DFT results

| crystal | symmetry | method | constant-volume heat capacity at 50 K [J/(mol K)] | constant-volume heat capacity at 100 K [J/(mol K)] | constant-volume heat capacity at 200 K [J/(mol K)] | constant-volume heat capacity at 298 K [J/(mol K)] | constant-volume heat capacity at 600 K [J/(mol K)] | constant-volume heat capacity at 1000 K [J/(mol K)] | experimental value |
|---|---|---|---|---|---|---|---|---|---|
| NiSO$_{4}$ | Pmn2$_{1}$ | r2SCAN+U | 11.4 | 39.0 | 75.0 | 96.6 | 128.4 | 141.0 | NiSO4 (Cmcm): heat capacity = 97.68 J/(mol K) (298.15 K, evaluated compilation) |
| Bi$_{2}$Te$_{3}$ | P$\bar{3}$m1 | r2SCAN+rVV10 | 80.0 | 110.0 | 120.5 | 123.0 | 124.5 | 124.5 | Bi2Te3 (R-3m): heat capacity = 120.4 J/(mol K) |
| Cd$_{3}$TeSe$_{2}$ | Fdd2 | r2SCAN+rVV10 | 70.8 | 115.8 | 139.2 | 144.6 | 148.2 | 149.4 | - |
| RbAuS | Cmcm | r2SCAN+rVV10 | 39.9 | 55.2 | 67.2 | 70.8 | 73.8 | 74.4 | - |
| CsCr(CO$_{3}$)$_{2}$ | R$\bar{3}$ | r2SCAN+U | 33 | 72 | 123 | 154 | 206 | 230 | - |
| Gd$_{4}$Si$_{3}$S$_{12}$ | R3c | r2SCAN | 110 | 236 | 363 | 412 | 456 | 467 | - |
| YTaO$_{4}$ | P2$_{1}$/c | r2SCAN | 17.4 | 48.0 | 91.2 | 114.6 | 138.6 | 145.2 | - |
| Er$_{3}$Al$_{2}$ | P4$_{2}$/mnm | r2SCAN | 52.5 | 88.5 | 112.5 | 118.5 | 123.0 | 124.0 | - |
| AgMgGaSe$_{3}$ | Cm | r2SCAN+rVV10 | 55.2 | 98.4 | 131.4 | 141.0 | 147.6 | 148.8 | - |
| Ca$_{2}$BiSbO$_{6}$ | R3 | r2SCAN | 35 | 90 | 167 | 203 | 236 | 244 | - |
| YN | P6$_{3}$/mmc | r2SCAN | 5.4 | 17.0 | 33.2 | 40.6 | 47.2 | 48.8 | YN (Fm-3m): heat capacity = 39.3 J/(mol K) (298 K) |
| RhAsSe | P2$_{1}$3 | r2SCAN | 11.7 | 39.0 | 62.4 | 68.7 | 73.2 | 74.4 | - |
| EuNi2As2 | I4/mmm | r2SCAN | 45.0 | 86.5 | 112.5 | 119.0 | 123.0 | 124.0 | - |
| PbO$_{2}$ | I4$_{1}$/amd | r2SCAN | 16.2 | 32.4 | 51.3 | 61.2 | 70.8 | 73.2 | PbO2 (P42/mnm): heat capacity = 64.64 J/(mol K) (298 K) |
| Li2CdSiS4 | Pmn21 | r2SCAN | 38.4 | 84.0 | 144.0 | 169.6 | 191.2 | 196.0 | - |
| MgGaN | P4/nmm | r2SCAN | 9.6 | 27.6 | 50.7 | 60.9 | 70.8 | 73.2 | - |